Values from experiment

BaCeI4 (C2/c, Z = 4, diffraction) by measurement -> unit-cell volume 961.3 Å³, or 40.05 Å³ per atom
NiAs2 (Pnnm, 6 atoms per cell) by measurement -> unit-cell volume 97.72 Å³, or 16.29 Å³ per atom
Ti3SiC2 (312 MAX phase, P63/mmc, 12 atoms per cell) by measurement -> unit-cell volume 143.9 Å³, or 11.99 Å³ per atom
CH2O2N3 (P-1, 64 atoms per cell, 153 K, diffraction) by measurement -> unit-cell volume 668.5 Å³, or 10.45 Å³ per atom
TbNiGe (Pnma, Z = 4, 35 K, neutron powder diffraction) by measurement -> unit-cell volume 214.1 Å³, or 17.84 Å³ per atom
ZnH8C5O5 (P21/c, Z = 4, 294 K, diffraction) by measurement -> unit-cell volume 692.3 Å³, or 9.11 Å³ per atom
Fe4N (γ', Pm-3m, 5 atoms per cell, precipitates in nitrided R6M5 steel surface, X-ray diffraction) by measurement -> unit-cell volume 54.54 Å³, or 10.91 Å³ per atom
CsNaNbOF5 (Pbcn, Z = 8, 153 K, diffraction) by measurement -> unit-cell volume 1233 Å³, or 17.12 Å³ per atom
Gd2Co17 (Th2Zn17 type, R-3m, hexagonal axes, Z = 3) by measurement -> unit-cell volume 739 Å³, or 12.96 Å³ per atom
Cs2PO3F (Pnma, 28 atoms per cell, 240 K, X-ray diffraction) by measurement -> unit-cell volume 585.1 Å³, or 20.90 Å³ per atom
TiBrO (Pmmn, 6 atoms per cell, diffraction) by measurement -> unit-cell volume 112.6 Å³, or 18.77 Å³ per atom
NpIO (P4/nmm, Z = 2, diffraction) by measurement -> unit-cell volume 150.9 Å³, or 25.14 Å³ per atom
Cu (ccp, Fm-3m, 4 atoms per cell) by measurement -> unit-cell volume 47.24 Å³, or 11.81 Å³ per atom
K2CuSO4Cl2 (orthorhombic Pnma, Pnma, 40 atoms per cell, single crystal, Pnma setting, single-crystal X-ray diffraction) by measurement -> unit-cell volume 765.6 Å³, or 19.14 Å³ per atom
NdAlO3 (R-3c, hexagonal axes, 30 atoms per cell, neutron powder diffraction) by measurement -> unit-cell volume 317.2 Å³, or 10.57 Å³ per atom
GdInAu2 (Fm-3m, 16 atoms per cell) by measurement -> unit-cell volume 334.3 Å³, or 20.89 Å³ per atom
InH2C6S4N2Cl4 (Cmcm, 76 atoms per cell, 298 K, diffraction) by measurement -> unit-cell volume 1320 Å³, or 17.37 Å³ per atom
CuI (F-43m, Z = 4, diffraction) by measurement -> unit-cell volume 232.6 Å³, or 29.08 Å³ per atom
InRh (Pm-3m, Z = 1, diffraction) by measurement -> unit-cell volume 32.65 Å³, or 16.32 Å³ per atom
C5H9PO4S (Pna21, 80 atoms per cell, 292 K, diffraction) by measurement -> unit-cell volume 800.2 Å³, or 10.00 Å³ per atom
C4H5O2 (P-1, Z = 2, 213 K, diffraction) by measurement -> unit-cell volume 212.1 Å³, or 9.64 Å³ per atom
Mo (bcc, Im-3m, 2 atoms per cell, 298 K) by measurement -> unit-cell volume 31.26 Å³, or 15.63 Å³ per atom
Ni5Te4Cl2O12 (C2/c, 92 atoms per cell, diffraction) by measurement -> unit-cell volume 1366 Å³, or 14.85 Å³ per atom
MnNiSi (Pnma, Z = 4) by measurement -> unit-cell volume 146.9 Å³, or 12.24 Å³ per atom
Na5NbO5 (C2/c, 44 atoms per cell, diffraction) by measurement -> unit-cell volume 610.3 Å³, or 13.87 Å³ per atom
CaFeTi2O6 (ordered perovskite, tetragonal, P42/nmc, Z = 4, 84 K, CBED) by measurement -> unit-cell volume 425.3 Å³, or 10.63 Å³ per atom
Nb3Ir (A15, Pm-3n, Z = 2) by measurement -> unit-cell volume 135.3 Å³, or 16.92 Å³ per atom
EuSe (Fm-3m, Z = 4, diffraction) by measurement -> unit-cell volume 237.3 Å³, or 29.66 Å³ per atom
SiO2 (P3221, 9 atoms per cell, 298 K, X-ray diffraction) by measurement -> unit-cell volume 113 Å³, or 12.56 Å³ per atom
C8H8N2S (P-1, 38 atoms per cell, 298 K, diffraction) by measurement -> unit-cell volume 405.1 Å³, or 10.66 Å³ per atom
C16H12N8PdPtS4 (C2/m, 84 atoms per cell, 298 K, diffraction) by measurement -> unit-cell volume 1204 Å³, or 14.33 Å³ per atom
BaH5BrO3 (P4/nmm, 20 atoms per cell, diffraction) by measurement -> unit-cell volume 243.3 Å³, or 12.17 Å³ per atom